DFT results

Calculations on U2Re3Si5 (P4/mnc, no. 128) with r2SCAN yield an energy above hull (E_hull) of 0.0 meV per atom, a cohesive energy of 6.19 eV per atom, a density of states at the Fermi energy of 0.63 per eV per atom, a band-structure Sommerfeld coefficient γ_band of 15.0 mJ/(mol K²), a D_calc of 11.81 g/cm^3 and a formation energy with SOC of -0.498 eV per atom.
Calculations on YP5 (P21/m) with r2SCAN yield a CV,m at 50 K of 22.2 J/(mol K), a CV,m at 100 K of 60.6 J/(mol K), a CV,m at 200 K of 106.8 J/(mol K), a CV,m at 298 K of 126.6 J/(mol K), a CV,m at 600 K of 143.4 J/(mol K) and a CV,m at 1000 K of 147.0 J/(mol K).
With PET-OMat, harmonic, on a structure that the potential relaxed and DFT didn't, we obtain for NiTi2V2N3 (Cmcm) an ω_upper/ω_lower of the lowest phonon gap (MLIP, 1 if none) of 1.4, a MLIP zero-point energy E_ZPE of 65.0 meV per atom and a S_vib (298 K, MLIP) of 152.8 J/(mol K).
With r2SCAN, we obtain for La2MgIr2 (Immm, no. 71) an energy above hull (E_hull) of 39 meV per atom, a cohesive energy of 5.44 eV per atom, a density of states at the Fermi energy of 0.63 per eV per atom, a band-structure Sommerfeld coefficient γ_band of 7.40 mJ/(mol K²), a D_calc of 9.90 g/cm^3 and a formation energy with SOC of -0.657 eV per atom.
With r2SCAN, we obtain for Ca2Mg2As2O (I4/mmm) a CV,m at 50 K of 29.4 J/(mol K), a CV,m at 100 K of 87.5 J/(mol K), a CV,m at 200 K of 140.0 J/(mol K), a CV,m at 298 K of 156.8 J/(mol K), a CV,m at 600 K of 170.1 J/(mol K) and a CV,m at 1000 K of 172.9 J/(mol K).
Calculations on the (110) surface of WCo2Al (P4/mmm) (3.8 Å film) with PBEsol+DMFT yield a linear specific heat coefficient γ of 9.752 mJ/(mol K²).
With PBEsol+DMFT, we obtain for K2MgCoH6 (P-3m1, no. 164) (at 2.5 GPa) a linear specific heat coefficient γ of 9.37 mJ/(mol K²).
Calculations on MgIr4Zn2Sn (P4/mmm, no. 123) with r2SCAN yield an energy above hull (E_hull) of 31 meV per atom, a cohesive energy of 4.83 eV per atom, a density of states at the Fermi energy of 0.23 per eV per atom, a band-structure Sommerfeld coefficient γ_band of 4.40 mJ/(mol K²), a D_calc of 14.81 g/cm^3 and a formation energy with SOC of -0.250 eV per atom.
With r2SCAN+rVV10, we obtain for Na3Cr2PaTe6 (C2/m, no. 12) an energy above hull (E_hull) of 40 meV per atom, a cohesive energy of 3.59 eV per atom, a density of states at the Fermi energy of 0.30 per eV per atom, a band-structure Sommerfeld coefficient γ_band of 8.5 mJ/(mol K²), a D_calc of 5.75 g/cm^3 and a formation energy with SOC of -0.859 eV per atom.
Calculations on RuPd3Ge2Si2 (P4mm, no. 99) (-0.75% biaxial strain in the (001) plane) with PBEsol+DMFT yield a linear specific heat coefficient γ of 16.728 mJ/(mol K²).
Calculations on Sr2AuGa3Sn4 (P-4m2, no. 115) with r2SCAN yield an energy above hull (E_hull) of 84 meV per atom, a cohesive energy of 3.25 eV per atom, a density of states at the Fermi energy of 0.26 per eV per atom, a band-structure Sommerfeld coefficient γ_band of 6.1 mJ/(mol K²), a D_calc of 6.75 g/cm^3 and a formation energy with SOC of -0.395 eV per atom.
Calculations on Sc2Au6In (C2/m) with r2SCAN yield an energy above hull (E_hull) of 48 meV per atom, a cohesive energy of 4.06 eV per atom, a density of states at the Fermi energy of 0.31 per eV per atom, a band-structure Sommerfeld coefficient γ_band of 6.66 mJ/(mol K²), a D_calc of 13.77 g/cm^3 and a formation energy with SOC of -0.626 eV per atom.
Calculations on ScZn8 (I4/mmm, no. 139) with r2SCAN yield an energy above hull (E_hull) of 89 meV per atom, a cohesive energy of 1.89 eV per atom, a density of states at the Fermi energy of 0.31 per eV per atom, a band-structure Sommerfeld coefficient γ_band of 6.66 mJ/(mol K²) and a D_calc of 6.96 g/cm^3.
Calculations on MnPtGe (Pnma, no. 62) with r2SCAN yield an energy above hull (E_hull) of 21 meV per atom, a cohesive energy of 4.75 eV per atom, a density of states at the Fermi energy of 0.29 per eV per atom, a band-structure Sommerfeld coefficient γ_band of 2.07 mJ/(mol K²), a D_calc of 11.04 g/cm^3 and a formation energy with SOC of -0.472 eV per atom.
Calculations on RhSbTeO6 (P21) with PET-MAD, harmonic, on a structure that the potential relaxed and DFT didn't yield an ω_upper/ω_lower of the lowest phonon gap (MLIP, 1 if none) of 1.03, a MLIP zero-point energy E_ZPE of 69.5 meV per atom and a S_vib (298 K, MLIP) of 172.8 J/(mol K).
Calculations on TlP5 (Pmc21) with r2SCAN+rVV10, harmonic yield an upper bound over lower bound of the lowest forbidden phonon frequency range (DFT-r2SCAN, 1 if there is none) of 1.04, a r2SCAN-calculated energy of zero-point motion of 45.9 meV per atom and a vibrational entropy S_vib at 298 K (r2SCAN) of 183.6 J/(mol K).
With r2SCAN, we obtain for MgPdPt (Pm, no. 6) an energy above hull (E_hull) of 36 meV per atom, a cohesive energy of 4.45 eV per atom, a density of states at the Fermi energy of 0.39 per eV per atom, a band-structure Sommerfeld coefficient γ_band of 2.76 mJ/(mol K²), a D_calc of 11.8 g/cm^3 and a formation energy with SOC of -0.601 eV per atom.
With r2SCAN, we obtain for NiAs-type CrTe (P63/mmc) an equilibrium volume at 300 K of 24.12 Å³ per atom, a density ρ at T = 300 K of 6.18 g/cm^3, a bulk modulus without zero-point or thermal effects of 65 GPa, a bulk modulus (0 K) of 64 GPa, a bulk modulus (300 K) of 61 GPa and a Cp at 300 K of 50.2 J/(mol K). Experiment gives it a volume of 21.31 Å³/atom (diffraction) and a bulk modulus of 45.2 GPa.
Calculations on Pt2AuZn4 (Cmmm, no. 65) with r2SCAN yield an energy above hull (E_hull) of 13 meV per atom, a cohesive energy of 3.41 eV per atom, a density of states at the Fermi energy of 0.25 per eV per atom, a band-structure Sommerfeld coefficient γ_band of 4.13 mJ/(mol K²), a D_calc of 12.72 g/cm^3 and a formation energy with SOC of -0.439 eV per atom.
Calculations on BaCa3Cu (Pm-3m, no. 221) with r2SCAN yield an energy above hull (E_hull) of 41 meV per atom, a cohesive energy of 2.45 eV per atom, a density of states at the Fermi energy of 0.66 per eV per atom, a band-structure Sommerfeld coefficient γ_band of 7.80 mJ/(mol K²) and a D_calc of 2.67 g/cm^3.
With PBEsol+DMFT, we obtain for the (110) surface of ScIrCoIn (F-43m) (8.9 Å film) a linear specific heat coefficient γ of 14.012 mJ/(mol K²).
With r2SCAN, we obtain for SrPtZn2 (R3m, no. 160) an energy above hull (E_hull) of 16 meV per atom, a cohesive energy of 3.22 eV per atom, a density of states at the Fermi energy of 0.47 per eV per atom, a band-structure Sommerfeld coefficient γ_band of 4.44 mJ/(mol K²), a D_calc of 7.64 g/cm^3 and a formation energy with SOC of -0.599 eV per atom.
Calculations on YInS3 (P2_1/m, no. 11) with r2SCAN, harmonic yield a vibrational entropy S_vib at 298 K (r2SCAN) of 165.5 J/(mol K), a r2SCAN maximum zone-center phonon frequency without the nonanalytic correction of 374 cm-1, a r2SCAN most negative phonon frequency (0 if no imaginary modes) of 0 cm-1, a min ω_opt(Γ) (r2SCAN, < 0 if imaginary) of 38 cm-1, a mean phonon wavenumber at the r²SCAN level of 188 cm-1 and a r2SCAN-calculated energy of zero-point motion of 34.9 meV per atom.
Calculations on PdNi2InSb (P3m1) with PBEsol+DMFT yield a linear specific heat coefficient γ of 7.775 mJ/(mol K²).